{"formula": "ClSbSr4Te2", "sg": "I4/mmm, #139", "case": "+2.4% biaxial strain in the (100) plane", "xc": "r2SCAN", "minimum optical phonon frequency ω_min at the Γ point (imaginary modes negative) [cm^-1]": -31.07, "ε_∞ (isotropic average)": 5.334, "orientationally averaged refractive index in the long-wavelength limit": 2.310}
{"formula": "MoNb2Ru", "sg": "Fm-3m, #225", "xc": "vdW-DF-C09", "minimum optical phonon frequency ω_min at the Γ point (imaginary modes negative) [cm^-1]": 192.8}
{"formula": "AlAsGaIn2Sb3", "sg": "P1, #1", "case": "+2% biaxial strain in the (001) plane", "xc": "PET-MAD-S 1.6 (machine-learned potential)", "minimum optical phonon frequency ω_min at the Γ point (imaginary modes negative) [cm^-1]": 53.48}
{"formula": "Mo4V", "sg": "R-3m, #166", "xc": "HSE06", "minimum optical phonon frequency ω_min at the Γ point (imaginary modes negative) [cm^-1]": 220.4}
{"formula": "LuTaO4 (lutetium tantalate)", "sg": "Cmc21, #36", "expt.": "LuTaO4 (M'-type fergusonite, P2/a, P2/c): electronic permittivity = 4.18 (ceramic, 300 K, infrared reflectivity fit)", "xc": "r2SCAN", "minimum optical phonon frequency ω_min at the Γ point (imaginary modes negative) [cm^-1]": 67.61, "ε_∞ (isotropic average)": 4.415, "orientationally averaged refractive index in the long-wavelength limit": 2.101}
{"formula": "Mg2ZnCdO4", "sg": "I-4", "xc": "r2SCAN", "minimum optical phonon frequency ω_min at the Γ point (imaginary modes negative) [cm^-1]": 124.7, "ε_∞ (isotropic average)": 3.670, "orientationally averaged refractive index in the long-wavelength limit": 1.916, "optical anisotropy Δn (n_e − n_o)": 0.009}
{"formula": "Sr2SiO4 (strontium orthosilicate)", "sg": "P21/m, #11", "expt.": "Sr2SiO4 (monoclinic, P21/c): refractive index = 1.758 (at 589 nm, greatest principal value)", "xc": "r2SCAN", "minimum optical phonon frequency ω_min at the Γ point (imaginary modes negative) [cm^-1]": 16.07, "ε_∞ (isotropic average)": 2.934, "orientationally averaged refractive index in the long-wavelength limit": 1.713}
{"formula": "C2NbTa", "sg": "P-6, #174", "xc": "PET-MAD-S 1.6 (machine-learned potential)", "minimum optical phonon frequency ω_min at the Γ point (imaginary modes negative) [cm^-1]": 139.3}